Computed values

Crystal; Space group; Case; Theory; Remark; Result; expt.
La2AuSn; Amm2; -; r²SCAN; -; "ε_2 at 3 eV excluding the intraband (Drude) term 9.1; ε_2 at 5 eV excluding the intraband (Drude) term 10"; -
amorphous Sn23.2Zn7.4Al6.3O63.2; -; -; r2SCAN+rVV10; a learned potential made the glass; ρ 6.02 g/cc; -
Hf2PdAg3; #99; -; r²SCAN; -; "d ln M/d ln V 0.78; bulk modulus under hydrostatic loading 141 GPa"; -
CaAg2V4O12; #125; evaluated at temperature T = 300 K; r²SCAN; -; "grain-interior phonon thermal conductivity parallel to a at 100 nm grain size 1.5 W/(m·K); intragrain lattice thermal conductivity along b for a grain size of 100 nm 1.5 W/(m·K); single-grain lattice thermal conductivity κ_l (c axis, 100 nm grain) 1.6 W/(m·K)"; -
FeGa5; #140; Zn replacing Ga (ZnGa) (2-fold site), 1 of 20 replaced; HSE; -; "near-Fermi-level density of states (DOS, window half-width ≈ 0.4 eV) 0.304 states/eV per atom; spin polarization around the Fermi energy -29.85 %; max. atomic spin moment m_s 2.708 Bohr magnetons"; -
La2CoRuSi2; P-4m2; -; r²SCAN; -; "per-atom electron population of the occupied La(5d) states 2.3; La 5d-band center vs. E_F (occupied states) -1.95 eV; per-atom electron population of the occupied La(4f) states 0.2; La 4f-band center vs. E_F (occupied states) -1.77 eV; per-atom electron population of the occupied Co(3d) states 7.9; Co 3d-band center vs. E_F (occupied states) -1.74 eV"; -
BaGeTeO6; P312; interstitial O; r2SCAN with HSE06 band edges; -; "zero-phonon line for electron capture in charge state +1 3.23 eV; lattice relaxation energy for electron capture by the +1 charge state 1.57 eV; average phonon energy ⟨ħω⟩ for electron trapping at a defect of charge +1 68 meV; HR factor S, lower limit (e⁻ capture, charge state +1) 22.9; classical electron capture barrier for charge state +1 0.44 eV; emission maximum assuming radiative electron capture by a center of charge +1 1.66 eV"; -
AlN; -; -; r²SCAN; -; "high-frequency dielectric constant ε_∞ 4.20; lowest zone-center optical phonon frequency 250 cm⁻¹; highest Γ-point phonon frequency including LO–TO splitting 924 cm⁻¹; average frequency ω_avg of the polar lattice vibrations 653 cm⁻¹"; electronic permittivity 4.6
PtInTeO6; #102; -; r²SCAN; -; N(E_F) with SOC 0.18 per eV per atom; -
amorphous La18.2Hf8.5Zr5.9Sc4.5O62.9; -; -; r2SCAN+rVV10; "a learned potential made the glass; this method failed its lab check; its conductivities tend to be low"; AF thermal conductivity at 600 K 0.866 W/(m·K); -
Mg2Ga2S5; -; sheet; MS0; -; ionization energy 5.77 eV; -
Ca2GaVO6; #14; -; r²SCAN; -; "maximum phonon frequency 799 cm⁻¹; arithmetic mean of the phonon frequencies 347 cm⁻¹; Debye temperature Θ_D based on the mean phonon frequency ⟨ω⟩ 665 K; maximum phonon gap 113 cm⁻¹; zero-point energy 64.5 meV atom⁻¹; c_v at 298 K 0.655 J/(g K)"; -
Ga2Te5; #36; -; HSE; -; theoretical smallest direct gap 1.34 eV; Ga2Te5 (I4/m): smallest direct gap 1.36 eV (film, optical absorption corrected for scattering)
Ag2Sb3S6; #12; -; r²SCAN; -; "R at λ = 450 nm 46 %; R at λ = 550 nm 43 %; R at λ = 633 nm 39 %; R at λ = 650 nm 38 %"; -
CaAl2O(BO3)2; #167; La replacing Ca (LaCa); r2SCAN with HSE06 band edges; -; "donor level (+/0) above E_v 5.69 eV; donor ionization energy (+/0) 0.89 eV; acceptor ionization energy (0/-) 6.13 eV; acceptor level (0/-) below E_c 0.45 eV"; -
Li3PbBi3ZnCl16; P-4; -; r2SCAN+rVV10; -; volume per atom 23.8 A^3/atom; -